RbYS2 in R-3m by DFT-PBEsol => S_298.15 137.52 J/(mol K)
BeTe in F-43m, at 4 GPa by PET-OMAD-S (machine-learned potential) => direction-averaged CLTE at 300 K 5.136 ppm/K, Gruneisen gamma at 300 K 0.720, CP(T = 300 K) 40.04 J/(mol K), S_298.15 51.46 J/(mol K) [experiment: BeTe (zinc blende, F-43m) at ambient pressure: linear thermal expansion coefficient 7.66 10⁻⁶/K (300 K)]
L21 AlPd2Hf, under 16 GPa by PET-OMAD-S (machine-learned potential) => lowest zone-center optical phonon frequency (negative if imaginary) 113.2 cm^-1, direction-averaged CLTE at 300 K 8.291 ppm/K, Gruneisen gamma at 300 K 2.170, CP(T = 300 K) 95.28 J/(mol K), S_298.15 144.92 J/(mol K) [experiment: AlPd2Hf (cubic Heusler, Fm-3m) at ambient pressure: linear thermal expansion coefficient 14 10⁻⁶/K (293 to 723 K, high-temperature powder x-ray diffraction)]
β-PbF2, under 10 GPa by PET-OMAD-S (machine-learned potential) => lowest zone-center optical phonon frequency (negative if imaginary) 171.4 cm^-1, direction-averaged CLTE at 300 K 10.63 ppm/K, Gruneisen gamma at 300 K 1.526, CP(T = 300 K) 70.17 J/(mol K), S_298.15 98.10 J/(mol K) [experiment: PbF2 (beta, Fm-3m) at ambient pressure: standard entropy 114.43 J/(mol K); PbF2 (cubic, Fm-3m) at ambient pressure: linear thermal expansion coefficient 29 10⁻⁶/K (single crystal); PbF2 (fluorite, Fm-3m) at ambient pressure: Grüneisen parameter 2.08 (thermal expansion data); PbF2 (β, Fm-3m) at ambient pressure: heat capacity 74.266 J/(mol K) (298.15 K)]
Ir3Mg2Ge in P63/mmc, no. 194 by a learned potential, harmonic, on a structure that the potential relaxed and DFT didn't => first phononic band gap edge ratio from a machine-learned interatomic potential (upper/lower, 1 when there is no gap) 1.16, zero-point vibrational energy (ZPVE) from a machine-learning interatomic potential 28.4 meV/atom, vibrational entropy at 298 K by a learned potential 226.2 J/(mol K)
Rb2ZrAs2 in Ibam by a learned potential, harmonic, at constant volume, on a structure that the potential relaxed and DFT didn't => harmonic phonon heat capacity at 298 K calculated with a machine-learned potential 120.5 J/(mol K)
MgPd3H in Pm-3m by PET-OMAD, quasi-harmonic to first order, at constant pressure, on a structure that the potential relaxed and DFT didn't => Cp at 300 K (MLIP) 112.5 J/(mol K)
zincblende BeS by DFT-PBEsol => direction-averaged CLTE at 300 K 5.790 ppm/K, Gruneisen gamma at 300 K 0.800, CP(T = 300 K) 36.14 J/(mol K), S_298.15 30.12 J/(mol K) [experiment: heat capacity 34.1 J/(mol K) (298 K), standard entropy 8.4 cal/(mol K) (298 K)]
CoBa2O3Br in P4/nmm, no. 129 by a learned potential, harmonic, at constant volume, on a structure that the potential relaxed and DFT didn't => harmonic phonon heat capacity at 298 K calculated with a machine-learned potential 154.7 J/(mol K)
alpha-AlF3 in R-3c, no. 167 by PET-OMAD-S (machine-learned potential) => direction-averaged CLTE at 300 K 22.73 ppm/K, basal-plane linear expansion coefficient α⊥ at 300 K 32.67 ppm/K, linear thermal expansion coefficient parallel to the c axis at 300 K 2.848 ppm/K, Gruneisen gamma at 300 K 0.737, CP(T = 300 K) 76.60 J/(mol K), S_298.15 70.12 J/(mol K) [experiment: heat capacity 75.1 J/(mol K) (298 K), standard entropy 66.44 J/(mol K) (298 K)]
Mo3Ag in Pm-3m by PET-OMAD-S (machine-learned potential) => lowest zone-center optical phonon frequency (negative if imaginary) 133.5 cm^-1, direction-averaged CLTE at 300 K 10.10 ppm/K, Gruneisen gamma at 300 K 2.747, CP(T = 300 K) 96.68 J/(mol K), S_298.15 132.96 J/(mol K)
hcp La in P63/mmc, no. 194 by DFT-PBEsol => CP(T = 300 K) 26.13 J/(mol K), S_298.15 61.47 J/(mol K) [experiment: La (hexagonal, P63/mmc): heat capacity 27.11 J/(mol K), standard entropy 56.9 J/(mol K) (298 K)]
YGeB in I41md, no. 109, element: Ge by PBEsol, harmonic, at constant volume => constant-volume heat capacity at 298 K (PBEsol, harmonic approximation) 63.6 J/(mol K)
ScReB2 in Pnma by r2SCAN, quasi-harmonic to first order, at constant pressure, with the electrons' part, if any => CP (r²SCAN, T = 300 K) 74.4 J/(mol K)
bcc W by DFT-PBEsol => direction-averaged CLTE at 300 K 4.403 ppm/K, Gruneisen gamma at 300 K 1.700, CP(T = 300 K) 24.18 J/(mol K), S_298.15 32.95 J/(mol K) [experiment: linear thermal expansion coefficient 4.5 10⁻⁶/K (fiber), Grüneisen parameter 1.62 (bcc), heat capacity 24.3 J/(mol K) (bcc, 298.15 K), standard entropy 33.5 J/(mol K) (bcc, 298 K)]
Zr2TiMoGe2 in Immm by a learned potential, harmonic, on a structure that the potential relaxed and DFT didn't => first phononic band gap edge ratio from a machine-learned interatomic potential (upper/lower, 1 when there is no gap) 1, zero-point vibrational energy (ZPVE) from a machine-learning interatomic potential 36.6 meV/atom, vibrational entropy at 298 K by a learned potential 172.2 J/(mol K)
PbGeSeTe in R3m, no. 160 by DFT-PBEsol => lowest zone-center optical phonon frequency (negative if imaginary) 56.02 cm^-1, direction-averaged CLTE at 300 K 15.24 ppm/K, Gruneisen gamma at 300 K 1.328, CP(T = 300 K) 99.80 J/(mol K), S_298.15 192.40 J/(mol K)
fcc Ca by DFT-PBEsol (remark: doubtful: the smearing may have much effect on the result) => direction-averaged CLTE at 300 K 20.06 ppm/K, Gruneisen gamma at 300 K 1.057, CP(T = 300 K) 25.60 J/(mol K) [experiment: linear thermal expansion coefficient 23 10⁻⁶/K (273 K), Grüneisen parameter 1.09 (fcc), heat capacity 26.2 J/(mol K) (fcc, 298 K)]
defect chalcopyrite Ga2ZnSe4 in I-4, no. 82 by PET-OMAD-S (machine-learned potential) => lowest zone-center optical phonon frequency (negative if imaginary) 77.34 cm^-1, direction-averaged CLTE at 300 K 10.66 ppm/K, Gruneisen gamma at 300 K 0.783, CP(T = 300 K) 166.53 J/(mol K), S_298.15 254.80 J/(mol K) [experiment: Ga2ZnSe4 (phase not stated): heat capacity 166.6 J/(mol K) (300 K, smoothed values)]
InNaS2 in I-42d, no. 122 by PBEsol, harmonic => ratio of upper to lower edge frequency of the lowest phonon band gap (PBEsol, 1 if no gap) 1.23, PBEsol zero-point energy 33.1 meV/atom, vibrational entropy at 298 K (PBEsol) 141.2 J/(mol K), constant-volume heat capacity at 298 K (PBEsol, harmonic approximation) 92.4 J/(mol K)
pyrite-type PdSb2 by PET-OMAD-S (machine-learned potential) => lowest zone-center optical phonon frequency (negative if imaginary) 65.91 cm^-1, direction-averaged CLTE at 300 K 10.50 ppm/K, Gruneisen gamma at 300 K 1.688, CP(T = 300 K) 73.20 J/(mol K), S_298.15 115.17 J/(mol K)
AgLuTe2 in P-421m, no. 113 by a learned potential, harmonic, at constant volume, on a structure that the potential relaxed and DFT didn't => harmonic phonon heat capacity at 298 K calculated with a machine-learned potential 97.6 J/(mol K)
Bi3Zr5Sb in P63/mcm, no. 193 by PBEsol, quasi-harmonic to first order, at constant pressure, with the electrons' part, if any => Cp at 300 K (PBEsol) 225.9 J/(mol K)
RhRuSb2 in Pmn21, no. 31, element: Sb by r2SCAN+rVV10, harmonic, at constant volume => r2SCAN harmonic phonon heat capacity at 298 K 94.4 J/(mol K)
rocksalt LiH by DFT-PBEsol (remark: doubtful) => direction-averaged CLTE at 300 K 27.67 ppm/K, Gruneisen gamma at 300 K 1.099, CP(T = 300 K) 27.40 J/(mol K), S_298.15 17.972 J/(mol K) [experiment: linear thermal expansion coefficient 35.22 10⁻⁶/K (298 K), heat capacity 27.9 J/(mol K) (298.15 K), standard entropy 20 J/(mol K) (298.15 K)]
Sn2Th in Cmcm, no. 63 by PBEsol, harmonic => maximum lattice vibrational frequency at the PBEsol level 159 cm^-1, PBEsol frequency of the most unstable phonon mode (negative, or 0 if no mode is unstable) 0 cm^-1, lowest Γ-point optical phonon frequency (PBEsol, negative if imaginary) 65 cm^-1, constant-volume heat capacity at 298 K (PBEsol, harmonic approximation) 73.2 J/(mol K), average Sn vibrational frequency (PBEsol) 106 cm^-1, single-axis r.m.s. vibration amplitude of tin at 298 K calculated with the PBEsol functional 0.090 Å
LaO2H in P213 by a learned potential, quasi-harmonic to first order, at constant pressure, on a structure that the potential relaxed and DFT didn't => Cp at 300 K (MLIP) 68.4 J/(mol K)
V2AgS4 in C2/m, no. 12, double counting: fixed, kelvin: 600 by PBEsol+DMFT at 600 K with a fixed double counting => relative DMFT spectral weight of the magnetic ions at the poorer gap edge (taken as 0 for no gap or a gap set by a wide band) 0.0 %, electronic heat capacity coefficient by DMFT 53.2 mJ/(mol K²)
Ti2TcAl in Fm-3m by PBEsol, quasi-harmonic to first order, at constant pressure => Cp at 300 K (PBEsol) 92.4 J/(mol K)
UCr2O6 in P-31m, no. 162 by PET-OMat, quasi-harmonic to first order, at constant pressure (on a structure that the potential relaxed and DFT didn't) => Cp at 300 K (MLIP) 175.5 J/(mol K)
Fe4Nb4Sb3As in P-43m, no. 215 by DFT-PBEsol => direction-averaged CLTE at 300 K 6.586 ppm/K, Gruneisen gamma at 300 K 1.630, CP(T = 300 K) 275.6 J/(mol K), S_298.15 326.5 J/(mol K), Δn (ne − no) 0.000
NbRh in P4/mmm by DFT-PBEsol => lowest zone-center optical phonon frequency (negative if imaginary) 158.9 cm^-1, direction-averaged CLTE at 300 K 8.060 ppm/K, basal-plane linear expansion coefficient α⊥ at 300 K 9.649 ppm/K, linear thermal expansion coefficient parallel to the c axis at 300 K 4.883 ppm/K, Gruneisen gamma at 300 K 2.241, CP(T = 300 K) 49.40 J/(mol K)